Computed values

When Y2CoGa (P2_1/m, no. 11) is calculated with r²SCAN, the single-crystal elastic constant C46 is 5.7 GPa.
We ran r2SCAN+rVV10 on C18H20CuN4O6 (P-1, no. 2) and found that its single-crystal elastic constant C11 is 34.2 GPa, its single-crystal elastic constant C12 is 12.0 GPa, its single-crystal elastic constant C13 is 20.5 GPa, its single-crystal elastic constant C22 is 10.8 GPa, its single-crystal elastic constant C23 is 12.5 GPa and its single-crystal elastic constant C33 is 33.4 GPa.
We ran r²SCAN on SrNi2Si (Pmmn, no. 59) and found that its single-crystal elastic constant C44 is 18.2 GPa, its single-crystal elastic constant C55 is 12.7 GPa and its single-crystal elastic constant C66 is 61.0 GPa.
When Ca4LaY3Se8 (R-3m) is calculated with r2SCAN+rVV10, the single-crystal elastic constant C11 is 121 GPa, the single-crystal elastic constant C12 is 33.1 GPa, the single-crystal elastic constant C13 is 48.6 GPa, the single-crystal elastic constant C33 is 104 GPa, the single-crystal elastic constant C44 is 57.9 GPa and the single-crystal elastic constant C14 is -21.9 GPa.
When Ba5B4O10F2 (C2/c) is calculated with r²SCAN, the single-crystal elastic constant C46 is -4.6 GPa.
We ran r²SCAN on sillenite-type Bi12TiO20 and found that its single-crystal elastic constant C11 is 127 GPa, its single-crystal elastic constant C12 is 28.5 GPa and its single-crystal elastic constant C44 is 23.5 GPa. In the lab, it shows a C11 of 112 GPa (295 K, piezoelectric resonance), a C12 of 28 GPa (295 K) and a C44 of 25 GPa (295 K, piezoelectric resonance).
We ran r2SCAN+U on Ni2Mn3V(PO4)6 (P1, no. 1) and found that its single-crystal elastic constant C45 is 4.2 GPa, its single-crystal elastic constant C46 is -4.5 GPa and its single-crystal elastic constant C56 is 14.1 GPa.
When Ag(C2H6N2S)(CN) (P-1, no. 2) is calculated with r2SCAN+rVV10, the single-crystal elastic constant C24 is -4.8 GPa, the single-crystal elastic constant C25 is 2.3 GPa, the single-crystal elastic constant C26 is 8.2 GPa, the single-crystal elastic constant C34 is -8.4 GPa, the single-crystal elastic constant C35 is 8.4 GPa and the single-crystal elastic constant C36 is 8.4 GPa.
We ran r2SCAN+rVV10 on YAlSe3 (Pm) and found that its single-crystal elastic constant C11 is 34.1 GPa, its single-crystal elastic constant C12 is 10.7 GPa, its single-crystal elastic constant C13 is 13.7 GPa, its single-crystal elastic constant C22 is 95.4 GPa, its single-crystal elastic constant C23 is 9.4 GPa and its single-crystal elastic constant C33 is 34.1 GPa.
We ran r²SCAN on Y2Nb3Si4 (P4_12_12, no. 92) and found that its single-crystal elastic constant C11 is 271 GPa, its single-crystal elastic constant C12 is 93.3 GPa, its single-crystal elastic constant C13 is 74.3 GPa, its single-crystal elastic constant C33 is 292 GPa, its single-crystal elastic constant C44 is 99.4 GPa and its single-crystal elastic constant C66 is 120 GPa.
We ran r2SCAN+rVV10 on La3AlTe6 (Cmc21) and found that its single-crystal elastic constant C44 is 13.3 GPa, its single-crystal elastic constant C55 is 16.5 GPa and its single-crystal elastic constant C66 is 17.8 GPa.
We ran r²SCAN on WRh8 (I4/mmm, no. 139) and found that its single-crystal elastic constant C11 is 522 GPa, its single-crystal elastic constant C12 is 124 GPa, its single-crystal elastic constant C13 is 213 GPa, its single-crystal elastic constant C33 is 446 GPa, its single-crystal elastic constant C44 is 203 GPa and its single-crystal elastic constant C66 is 118 GPa.
We ran r²SCAN on ScNiPdSi3 (I4/mmm, no. 139) and found that its single-crystal elastic constant C11 is 242 GPa, its single-crystal elastic constant C12 is 72.5 GPa, its single-crystal elastic constant C13 is 106 GPa, its single-crystal elastic constant C33 is 307 GPa, its single-crystal elastic constant C44 is 86.6 GPa and its single-crystal elastic constant C66 is 68.8 GPa.
We ran r²SCAN on lanthanum oxyorthosilicate (La2SiO5) (P2_1/c, no. 14) and found that its single-crystal elastic constant C11 is 166 GPa, its single-crystal elastic constant C12 is 75.3 GPa, its single-crystal elastic constant C13 is 102 GPa, its single-crystal elastic constant C22 is 92.2 GPa, its single-crystal elastic constant C23 is 99.8 GPa and its single-crystal elastic constant C33 is 234 GPa.
When YNiAu (C2/m, no. 12) is calculated with r²SCAN, the single-crystal elastic constant C11 is 139 GPa, the single-crystal elastic constant C12 is 88.0 GPa, the single-crystal elastic constant C13 is 89.5 GPa, the single-crystal elastic constant C22 is 156 GPa, the single-crystal elastic constant C23 is 108 GPa and the single-crystal elastic constant C33 is 147 GPa.
We ran r²SCAN on β-CoSn3 and found that its single-crystal elastic constant C11 is 147 GPa, its single-crystal elastic constant C12 is 29.2 GPa, its single-crystal elastic constant C44 is 42.0 GPa and its single-crystal elastic constant C66 is 46.6 GPa.
We ran r2SCAN+rVV10 on C5H4MnN2O5 (P21) and found that its single-crystal elastic constant C44 is 10.0 GPa, its single-crystal elastic constant C55 is 19.5 GPa, its single-crystal elastic constant C66 is 11.4 GPa, its single-crystal elastic constant C15 is -11.7 GPa, its single-crystal elastic constant C25 is -6.8 GPa and its single-crystal elastic constant C35 is -6.1 GPa.
When cinnabar-type mercury selenide is calculated with r2SCAN+rVV10, the single-crystal elastic constant C11 is 41.9 GPa, the single-crystal elastic constant C12 is 10.8 GPa, the single-crystal elastic constant C13 is 19.3 GPa, the single-crystal elastic constant C33 is 52.0 GPa, the single-crystal elastic constant C44 is 19.6 GPa and the single-crystal elastic constant C14 is 10.3 GPa.
We ran r2SCAN+rVV10 on Ba2PdPtBi4 (Amm2, no. 38) and found that its single-crystal elastic constant C44 is 22.7 GPa, its single-crystal elastic constant C55 is 17.2 GPa and its single-crystal elastic constant C66 is 20.1 GPa.
When La3Ag4Si4 (Immm, no. 71) is calculated with r²SCAN, the single-crystal elastic constant C11 is 134 GPa, the single-crystal elastic constant C12 is 46.9 GPa, the single-crystal elastic constant C13 is 59.4 GPa, the single-crystal elastic constant C22 is 160 GPa, the single-crystal elastic constant C23 is 67.4 GPa and the single-crystal elastic constant C33 is 146 GPa.
When Sc3WMn8 (P1, no. 1) is calculated with r²SCAN, the single-crystal elastic constant C11 is 176 GPa, the single-crystal elastic constant C12 is 28.9 GPa, the single-crystal elastic constant C13 is 31.0 GPa, the single-crystal elastic constant C22 is 165 GPa, the single-crystal elastic constant C23 is 19.1 GPa and the single-crystal elastic constant C33 is 166 GPa.
When CuCo3Sn2S8 (Imm2, no. 44) is calculated with r²SCAN, the single-crystal elastic constant C44 is 58.3 GPa, the single-crystal elastic constant C55 is 58.8 GPa and the single-crystal elastic constant C66 is 35.7 GPa.
We ran r2SCAN+rVV10 on Ag2MgTiSe4 (I-4, no. 82) and found that its single-crystal elastic constant C16 is 0.4 GPa.
When DyAgPb (P63mc) is calculated with r²SCAN, the single-crystal elastic constant C11 is 131 GPa, the single-crystal elastic constant C12 is 69.2 GPa, the single-crystal elastic constant C13 is 38.0 GPa, the single-crystal elastic constant C33 is 108 GPa and the single-crystal elastic constant C44 is 45.4 GPa.